Computed values

| crystal | space group | case | method | remark | computed band gap E_g [eV] | expt. |
|---|---|---|---|---|---|---|
| ZnMn₃O₇ | R3̄ | - | DFT-HSE06 | - | 3.37 | - |
| LiVTe2 | C2/m | - | DFT-HSE06 | - | 0.00 | - |
| germanium dioxide (GeO₂) | Ima2 | - | DFT-HSE06 | - | 5.65 | GeO2 (rutile, P42/mnm): band gap = 4.6 eV |
| Sc2Ge2Te5 | P-3m1 | - | r2SCAN+rVV10 | - | 0.77 | - |
| Ti5Au2C3 | R-3m | - | DFT-r2SCAN | - | 0.00 | - |
| NdCuSn | P6₃mc | - | DFT-HSE06 | 4f levels left out | 0.00 | - |
| Na3CmCl6 | R3 | - | DFT-HSE06 | - | 6.23 | - |
| Ba₄Lu₆O₁₃ | Iba2 | - | DFT-HSE06 | - | 3.79 | - |
| potassium diiodoaurate (KAuI₂) | R3̄m | - | DFT-HSE06 | - | 4.06 | - |
| Sm₂Zr₂O₅S₂ | I4/mmm | - | DFT-HSE06 | 4f levels left out | 3.37 | - |
| Na2Mn2OSe2 | I4/mmm | - | DFT-HSE06 | - | 2.42 | - |
| BeZn₂Se₃ | P3m1 | pressurized to 1 GPa | LDA (VWN) | - | 1.71 | - |
| rock-salt scandium nitride | Fm3̄m | biaxially strained by +0.75% in the (110) plane | HSE12 | - | 1.20 | unstrained ScN (rock salt, Fm-3m): band gap = 1.2 eV (ARPES) |
| BaCaBeSb₂ | Cmc2₁ | - | DFT-HSE06 | - | 0.63 | - |
| Ta₂PtAl₃ | R3̄m | - | DFT-HSE06 | - | 0.00 | - |
| NaMnHfS₃ | P2₁/m | - | DFT-r2SCAN | - | 0.00 | - |